Crystal, Symmetry, Case, Functional, Remark, Result, measured
MoTe2(0001) (P6_3/mmc) with a Nb2Se(001) (C2/m) overlayer, -, -, r2SCAN+rVV10, this method failed a lab check: work of separation, interface separation energy 0.54 J/m2, -
tetragonal LaOF, "P4/nmm, tetragonal", "point defect Sm_La, in the growth that favours it most", r2SCAN with HSE06 band edges, -, formation energy at the VBM for charge state 0 0.21 eV; formation energy at the VBM for charge state -1 5.74 eV, -
Lu4Hf2C5, C2/m, -, r2SCAN, the magnetic order is undecided, net spin moment 0.00 Bohr magnetons per atom, -
ZrTi2NiIr2Al3, "Amm2, orthorhombic", -, r2SCAN, -, ρλ product along the least favorable axis 212 ×10⁻¹⁶ Ω m², -
KBiS2, R-3m, -, r2SCAN, -, formation energy -0.93 eV per atom, -
Pb3HgBr6, "P2_1/m, monoclinic", -, r2SCAN+rVV10, -, occupied Br 4p band center relative to the valence band maximum -1.99 eV, -
K2BaMo2O8, R-3m, -, r2SCAN shifted to the HSE06 gap, -, long-wavelength refractive index 1.84; ε_inf 3.40; refractive index n (λ = 589 nm) 1.88; long-wavelength birefringence 0.010; Δn(589 nm) 0.012; Abbe number V_d 36, -
orthorhombic YFeO3, -, -, r2SCAN0, -, spin moment per Fe atom 4.06 Bohr magnetons, -
InB3N4, "P-43m, cubic", at 3 GPa, r2SCAN, -, lowest zone-center optical phonon frequency (negative if imaginary) 277.9 cm^-1; isotropic average of the lattice thermal conductivity tensor at room temperature 12.17 W/m-K; lattice thermal conductivity (κ_xx + κ_yy + κ_zz)/3 at room temperature with one isotope per element 12.26 W/m-K, -
hexagonal GeSb2Te4, -, free carriers (electrons), HSE06 with spin–orbit coupling, -, Seebeck coefficient at room temperature and a carrier concentration of 1e+18 cm⁻³ -280 μV K⁻¹; Seebeck coefficient at room temperature and a carrier concentration of 1e+19 cm⁻³ -154 μV K⁻¹; Seebeck coefficient at room temperature and a carrier concentration of 1e+21 cm⁻³ -67 μV K⁻¹, -
CrHf2Pd, "Fm-3m, cubic", -, LDA, -, V/N 16.1 Å³/atom, -
Pt3AgGa2, P4/mmm, -, r2SCAN, -, Fermi-level DOS including spin-orbit effects 0.32 per eV per atom, -
NpTe, Fm-3m, -, r2SCAN+rVV10, -, Np–Te nearest-neighbor distance 3.14 angstrom, -
TaVB4, "P6/mmm, hexagonal", "(11-20) facet, 6.1 Å film", HSE06, -, WF 5.07 eV, -
KAgZn3O4, "Cm, monoclinic", "+2.4% biaxial strain in the (010) plane, other dimensions held", MACE-MPA-0 (machine-learned potential), -, lowest zone-center optical phonon frequency (negative if imaginary) 41.34 cm^-1, -
MoO3-II, "P2_1/m, monoclinic", "point defect C_O, site 2e at 0.23 0.25 0.45, in equilibrium with the phases into which the crystal would decompose", r2SCAN+rVV10 with HSE06 band edges, -, formation energy at the VBM for charge state +1 3.32 eV, -
ZnMnWO6, "P4_2nm, tetragonal", -, r2SCAN+U, -, "electron effective mass for density of states calculations 1.5 m0; 300 K effective density of conduction-band states N_C 4.7e+19 cm^-3; ΔE to next CB (same spin) 0.23 eV; effective mass (holes) 2.0 m0; m*_DOS,h 1.9 m0; 300 K effective density of valence-band states N_V 6.7e+19 cm^-3", -
AgBSe2, "P-1, triclinic", "(01-1) facet, outermost layer Se, subsurface Ag", r2SCAN+rVV10, -, "Se surface-atom displacement along the outward normal, referenced to the slab center 0.05 angstrom", -
Cs3Cu8Se6, "C2/m, monoclinic", -, r2SCAN, -, V/N 22.5 Å³/atom, volume = 22.98 Å³/atom (diffraction)
YTi2Al4, "I4/mmm, tetragonal", "(100) facet, outermost layer 2 Al, subsurface YTi2", r2SCAN, -, magnetization integrated within the sphere around each topmost Ti atom 0.71 Bohr magnetons, -
CuIr2O6, "P4_2/mnm, tetragonal", -, HSE06, -, computed lowest direct bandgap 0.51 eV, -
TlCuHfS3, "Cmcm, orthorhombic", "(010) facet, outermost layer Tl, subsurface 2 S", r2SCAN, -, average surface stress (f_xx + f_yy)/2 (positive in tension) -0.2 N/m, -
BaAu2GeTe4, "I222, orthorhombic", "(010) facet, 15.9 Å film", HSE06, -, surface electron affinity 4.55 eV, -
R-Nb2O5, -, "point defect C_O, site 2a at 0 0 0", HSE06, -, transition level ε(4+/3+) measured from the VBM 2.80 eV; transition level ε(4+/3+) measured down from the CBM 1.02 eV, -
Zr5Sn3N, "P6_3/mcm, hexagonal", -, r2SCAN, "metallic, and in good metals electrons carry most of the heat", "Wiedemann–Franz electronic thermal conductivity at room temperature 9.2 W/m-K; bulk-to-shear modulus ratio 1.69; v_l 5.43 km s⁻¹; transverse speed of sound 3.13 km s⁻¹; Debye velocity 3.47 km s⁻¹; Debye characteristic temperature 382 K; κ_L,min 0.89 W/m-K", -
Mg4W2O9, "C2/c, monoclinic", -, r2SCAN+U, -, average vibrational frequency of the magnesium atoms 322 cm^-1; average vibrational frequency of the tungsten atoms 183 cm^-1; average vibrational frequency of the oxygen atoms 458 cm^-1, -
C15 EuPt2, -, "(100) facet, outermost layer a half-occupied layer of Pt, subsurface Eu", r2SCAN, -, magnetization integrated within the sphere around each topmost Eu atom 6.86 Bohr magnetons, -
ScZr5Al2, "Pbam, orthorhombic", -, r2SCAN, -, shear modulus of elasticity 52.7 GPa; E 133 GPa; lateral contraction ratio ν 0.27; D_calc 5.50 g cm⁻³; bulk modulus B 94.8 GPa; A^U 0.55, -
Sr2GdO4, Pbam, -, r2SCAN, -, elastic modulus c44 47.0 GPa; elastic modulus c55 35.2 GPa; elastic modulus c66 45.3 GPa, -
CuSbSe2, "R3m, rhombohedral", -, r2SCAN+rVV10, -, Fermi-level DOS including spin-orbit effects 0.26 per eV per atom, -
C12H13IN2O4, "P2_1, monoclinic", -, r2SCAN+rVV10, -, energy above hull (E_hull) 196 meV/atom; E_coh per atom 4.87 eV per atom; D_calc 1.92 g cm⁻³; ΔE_f with SOC -0.324 eV per atom, -
GdMoN3, C2/c, at 600 K, r2SCAN, -, cubic anharmonic force as a percentage of the harmonic force at classical thermal displacements 18; percent of heat-carrying phonon scattering due to four-phonon processes 12; percentage of lattice thermal conductivity from wave-like tunnelling 19, -